{"compound": "SrP2N4", "space_group": "Ama2", "method": "r2SCAN", "calculated band gap [eV]": 4.7}
{"compound": "Al2NbTa", "space_group": "Fm-3m", "method": "PET-OMat-S (machine-learned potential)", "formation energy [eV per atom]": 0.0}
{"compound": "As2NiO6", "space_group": "P-31m", "method": "r2SCAN", "formation energy [eV per atom]": -1.3}
{"compound": "Li3S4Ta", "space_group": "P2/c", "method": "r2SCAN", "total magnetic moment per atom [Bohr magnetons per atom]": 0.0}
{"compound": "Ga2AlPN2", "space_group": "I-4m2", "method": "PBEsol", "VRH shear modulus G [GPa]": 77.50, "VRH Young's modulus [GPa]": 196.9, "C11 [GPa]": 277.9, "C12 [GPa]": 56.28, "C13 [GPa]": 112.3, "C33 [GPa]": 176.8}
{"compound": "rock-salt lead selenide", "system": "under biaxial strain of -2.4% in the (001) plane", "method": "LDA", "lowest ω_opt(Γ) (< 0 if imaginary) [cm⁻¹]": 30.33}
{"compound": "La3Th", "space_group": "R-3m", "method": "r2SCAN", "cell volume per atom [Å^3/atom]": 35}
{"compound": "Ti6VW3Si6", "space_group": "P312", "method": "PBE", "remark": "doubtful: the average over energy may be far from the value at the Fermi level itself, and can even change the other way", "electronic density of states near the Fermi level (within about 0.4 eV) [states/eV per atom]": 0.705}
{"compound": "Al2GaLi3O6", "space_group": "C2/m", "system": "(100) face, 4.3 Å slab", "method": "LDA", "E_vac − E_CBM [eV]": 2.6}
{"compound": "HgInTeCl3", "space_group": "P21/m", "system": "gap: HSE06, wavelength: 589, thickness: 500", "method": "HSE06, changed by as much as spin-orbit coupling changes PBE's", "calculated band gap with SOC [eV]": 3.12}
{"compound": "Bi2ClCsF6", "space_group": "Amm2", "method": "r2SCAN+rVV10", "formation energy [eV per atom]": -2.6}
{"compound": "KLaO2", "space_group": "R-3m", "method": "QSGW with the vertex", "QP energy gap at the vertex-corrected QSGW level [eV]": 6.75, "vertex-corrected QSGW direct band gap [eV]": 6.75}
{"compound": "cesium hexabromoselenate (Cs2SeBr6)", "space_group": "Fm-3m", "method": "HSE06 under pressure (with r2SCAN+rVV10's cells and pressures)", "HSE06 band gap volume deformation potential [eV]": 2.56, "change in the lowest direct HSE06 energy gap per unit volumetric strain [eV]": 1.60}
{"compound": "CaN4Sr3Zn2", "space_group": "Amm2", "method": "PBEsol", "remark": "doubtful", "mean high-frequency relative permittivity": 6.493, "direction-averaged n(0)": 2.548}
{"compound": "Ag2SnBr6", "space_group": "P-31m", "method": "HSE06", "calculated direct gap E_g^dir [eV]": 2.19}
{"compound": "Mg6BiAs3", "space_group": "Cm", "method": "PBEsol", "formation energy [eV per atom]": -0.5}
{"compound": "Co4Fe5Si3", "space_group": "P3m1", "method": "r2SCAN", "modulus of elasticity in shear [GPa]": 122.9, "elastic modulus (E) [GPa]": 316}
{"compound": "barium sulfide (BaS)", "space_group": "P63/mmc", "system": "B4-type starting model", "method": "GW (G0W0@LDA)", "calculated band gap [eV]": 4.0, "experiment": "BaS (rock salt, Fm-3m): band gap = 3.8 eV"}
{"compound": "FeTe2", "space_group": "Pa-3", "method": "r2SCAN+rVV10", "mass per unit volume [g/cm^3]": 7.28, "decomposition energy ΔE_d (compound minus competing phases) [meV per atom]": 46, "cohesion energy [eV per atom]": 3.37, "DOS at E_F [per eV per atom]": 0.56, "experiment": "FeTe2 (Pnnm): cohesive energy = 3.02 eV per atom (atomization enthalpy at 298 K, from formation enthalpy); FeTe2 (frohbergite, Pnnm): density = 8.094 g/cm³ (X-ray)"}
{"compound": "Be4PdZn", "space_group": "R3m", "method": "r2SCAN", "mass per unit volume [g/cm^3]": 5.72, "decomposition energy ΔE_d (compound minus competing phases) [meV per atom]": 134, "cohesion energy [eV per atom]": 3.65, "DOS at E_F [per eV per atom]": 0.17}
{"compound": "CHf4N2", "space_group": "I4/mmm", "method": "PBEsol", "cell volume per atom [Å^3/atom]": 13}
{"compound": "Al3InP4", "space_group": "P-43m", "method": "PBEsol", "VRH shear modulus G [GPa]": 41.52, "VRH Young's modulus [GPa]": 106.5, "C11 [GPa]": 118.7, "C12 [GPa]": 63.03, "C44 [GPa]": 54.30}
{"compound": "CMo2Tc", "space_group": "R-3m", "method": "r2SCAN", "total magnetic moment per atom [Bohr magnetons per atom]": 0.0}
{"compound": "GeHg2Se4", "space_group": "I-4", "method": "HSE06", "calculated direct gap E_g^dir [eV]": 1.24, "experiment": "band gap = 1.17 eV (powder, UV-vis diffuse reflectance)"}